Calculated properties

In experiments on Ru (P63/mmc), the longitudinal speed of sound is 6.75 km/s (single crystal) and the Debye temperature is 600 K (0 K). In experiments on Ru (hcp, P63/mmc), the transverse speed of sound is 3740 m/s, or 3.74 km/s. When ruthenium (Ru) (space group R-3m, no. 166) is calculated with r2SCAN (remark: metallic, and in good metals electrons carry most of the heat), the electronic thermal conductivity LσT at 300 K (Wiedemann–Franz) is 63 W/(m K), the B/G ratio is 1.69, the longitudinal sound velocity v_L is 6.96 km s⁻¹, the transverse sound velocity is 4.00 km s⁻¹, the Debye sound velocity v_D is 4.45 km s⁻¹, the Θ_D is 555 K and the minimum lattice thermal conductivity κ_min is 1.5 W/(m K).